Calculated properties

DFT-r2SCAN predicts that hexagonal LaZnSn [P63/mmc, hexagonal] has a ρ(300 K) of 58 μΩ cm.
DFT-r2SCAN gives Zr6N5 [C2/m] a ρ(300 K) of 42 μΩ cm.
DFT-PBEsol gives A15 Nb3Sb (+1.2% biaxial strain in the (110) plane) a ρ(300 K) of 63 μΩ cm. Experimentally, unstrained Nb3Sb (Pm-3n) has a resistivity of 70 μΩ cm (single crystal, 295 K, spot-welded leads).
DFT-r2SCAN gives orthorhombic MgNiZn [Imma, orthorhombic] (on the lattice of MgIrZn) a ρ(300 K) of 12 μΩ cm.
DFT-r2SCAN gives AuCu3-type TmTl3 a ρ(300 K) of 17 μΩ cm.
DFT-PBEsol gives BaPtCu [P-6m2] a ρ(300 K) of 12 μΩ cm.
DFT-r2SCAN predicts that orthorhombic YMgRh [Pnma, orthorhombic] has a ρ(300 K) of 25 μΩ cm.
DFT-r2SCAN predicts that cubic Pt7Cu [Fm-3m, cubic] has a ρ(300 K) of 10 μΩ cm.
DFT-r2SCAN gives trigonal Zr9O2N4 [P-3c1, trigonal] a ρ(300 K) of 63 μΩ cm.
DFT-PBEsol predicts that hexagonal Ti6BSi2 [P-62m, hexagonal] has a ρ(300 K) of 29 μΩ cm.
DFT-PBEsol predicts that ScHfIr2 [Cmmm] has a ρ(300 K) of 12 μΩ cm.
DFT-PBEsol predicts that MoWGe2Si2 [Cmmm] has a ρ(300 K) of 18 μΩ cm.